{"formula": "brannerite-type MnV₂O₆", "sg": "C2/m", "xc": "HSE06", "calculated VBM–CBM gap [eV]": 2.2, "lab value": "band gap = 1.31 eV (powder, diffuse reflectance)"}
{"formula": "Sr₅CaAs₄P₂", "sg": "Amm2", "xc": "HSE06", "calculated VBM–CBM gap [eV]": 0.7}
{"formula": "CaMgC2N4", "sg": "R-3m", "xc": "DD-r2SCANH", "calculated VBM–CBM gap [eV]": 6.1}
{"formula": "SrBi2TiO6", "sg": "R3", "case": "at 4 GPa", "xc": "HSE06", "calculated VBM–CBM gap [eV]": 3.9}
{"formula": "Nb3Rh", "sg": "Pm-3n", "case": "+1.5% biaxial strain in the (001) plane, other dimensions held", "xc": "r2SCAN-L", "calculated VBM–CBM gap [eV]": 0.0, "lab value": "unstrained Nb3Rh (A15, Pm-3n): band gap = 0 eV (a metal, no gap)"}
{"formula": "Sc₆SiC₂I₆", "sg": "C2/m", "xc": "vdW-DF-C09", "remark": "doubtful: the gap is so narrow that the bands may be crossed or inverted", "calculated VBM–CBM gap [eV]": 0.0}
{"formula": "Ca₆FeN₅", "sg": "P6₃/mcm", "xc": "HSE06", "calculated VBM–CBM gap [eV]": 1.4}
{"formula": "tetragonal BaC₂", "xc": "HSE06", "calculated VBM–CBM gap [eV]": 2.9}
{"formula": "YMgIn", "sg": "P6₃/mmc", "xc": "r2SCAN", "calculated VBM–CBM gap [eV]": 0.0}
{"formula": "ZrICl₂", "sg": "Cmcm", "xc": "HSE06", "calculated VBM–CBM gap [eV]": 0.9}
{"formula": "ordered MgI₁.₅Br₀.₅", "sg": "C2/m", "xc": "HSE06", "calculated VBM–CBM gap [eV]": 4.4}
{"formula": "La4FeOS6", "sg": "P63mc", "xc": "HSE06", "calculated VBM–CBM gap [eV]": 2.6}